First-principles data

Q: What does hybrid DFT (HSE06) give for W2O3(PO4)2 (space group Pnnm)?
A: The calculated E_gap is 3.9 eV.

Q: What does DFT (PBEsol) give for Ni6Co5Pt (space group Pm)?
A: The calculated E_gap is 0.0 eV.

Task: estimate the r2SCAN+SOC result for La12PdAuIn4 (space group P-62m).
Answer: calculated E_gap 0.0 eV

Task: estimate the WC result for Rb2Ag2ZrSe4 (space group C222).
Answer: calculated E_gap 1.5 eV

Q: What does hybrid DFT (HSE06) give for Na3Li3HgBr8 (space group R-3m)?
A: The calculated E_gap is 3.0 eV.

Q: What does hybrid DFT (HSE06) give for CdMnSnCl6 (space group P-31c)?
A: The calculated E_gap is 3.8 eV.

Q: What does DFT (r2SCAN) give for Al7P4As2Sb (space group R3m)?
A: The calculated E_gap is 0.4 eV.

Task: estimate the DFT (r2SCAN) result for Y4In2O (space group P21/m).
Answer: calculated E_gap 0.0 eV

Task: estimate the hybrid DFT (HSE06) result for a (10-10)-oriented Y2CuAl3 surface (space group P63/mmc) (9.5 Å slab).
Answer: calculated E_gap 0.0 eV

Q: What does r2SCAN+rVV10 give for PdZr6Cl15 (space group Im-3m)?
A: The calculated E_gap is 0.0 eV.

Q: What does HSE06+D3 give for Tl2Hg3Te4 (space group C2/c)?
A: The calculated E_gap is 1.1 eV.
In the lab, it shows an optical gap of 0.9 eV (at an unstated temperature).

Q: What does hybrid DFT (HSE06) give for vacancy-ordered double perovskite cesium hexachlorostannate (space group Fm-3m)?
A: The calculated E_gap is 3.9 eV.
Measurements on it find an optical gap of 4.4 eV (cubic vacancy-ordered perovskite, powder, optical absorption).

Task: estimate the ωB97X result for AgAlTe2 (silver aluminum telluride) (space group P-4m2).
Answer: calculated E_gap 5.6 eV
When AgAlTe2 (I-42d) is measured, the band gap is 2.27 eV (300 K, room-temperature measurement quoted from Tell et al.).

Task: estimate the hybrid DFT (HSE06) result for BaHgS2 (space group Pmc21).
Answer: calculated E_gap 2.0 eV

Q: What does hybrid DFT (HSE06) give for Ba3Ho2WO9 (space group P-3m1) (remark: 4f levels left out)?
A: The calculated E_gap is 3.9 eV.

Q: What does HSEsol give for a nanosheet of MgCd2Cl6 (space group C2/m) (1 monolayer)?
A: The calculated E_gap is 5.5 eV.

Q: What does hybrid DFT (HSE06) give for K2SnSe3 (space group P-1)?
A: The calculated E_gap is 2.6 eV.

Q: What does hybrid DFT (HSE06) give for Y2CrPt4Ge3 (space group P-4m2)?
A: The calculated E_gap is 0.0 eV.

Task: estimate the B1WC result for SeO2 (selenium dioxide) (space group P212121).
Answer: calculated E_gap 4.7 eV

Task: estimate the hybrid DFT (HSE06) result for monoclinic KPb2Br5.
Answer: calculated E_gap 3.9 eV
Experimentally, KPb2Br5 (P21/c) has an optical gap of 3.46 eV (monoclinic, optical absorption edge).

Q: What does r2SCAN+rVV10 give for Mg2Be2Te3Se (space group C2)?
A: The calculated E_gap is 2.4 eV.

Task: estimate the DFT (r2SCAN) result for Sc2TiRu5Si2 (space group P4/mbm).
Answer: calculated E_gap 0.0 eV

Task: estimate the DFT (r2SCAN) result for a (100)-oriented Mg2ScCu surface (space group I4/mmm) (4.5 Å slab).
Answer: calculated E_gap 0.0 eV

Q: What does hybrid DFT (HSE06) give for SrPb2UO8 (space group Cmmm)?
A: The calculated E_gap is 2.2 eV.

Q: What does hybrid DFT (HSE06) give for SmHoCl3 (space group C2/m) (remark: 4f levels left out)?
A: The calculated E_gap is 1.2 eV.

Q: What does r2SCAN+rVV10 give for Ba2InGaSe5 (space group Cmc21)?
A: The calculated E_gap is 1.4 eV.

Q: What does hybrid DFT (HSE06) give for CaFe2(SeO3)4 (space group P1)?
A: The calculated E_gap is 3.3 eV.

Task: estimate the PBEsol+DMFT result for LaCoH5 (space group Immm).
Answer: calculated E_gap 0.0 eV

Task: estimate the PBE0 result for Ca2LaTaO6 (space group R-3) (under biaxial strain of +1.6% in the (0001) plane, other dimensions fixed).
Answer: calculated E_gap 5.9 eV

Q: What does DFT (LDA) give for Li2HfF6 (lithium hexafluorohafnate) (space group P-31m) (at a pressure of 9 GPa)?
A: The calculated E_gap is 7.6 eV.

Task: estimate the r2SCAN+D3(BJ) result for C2As2F12N2Te4 (space group P21/c) (at a pressure of 2 GPa).
Answer: calculated E_gap 1.6 eV

Task: estimate the hybrid DFT (HSE06) result for BaBiO(BO3) (space group Pnma).
Answer: calculated E_gap 5.0 eV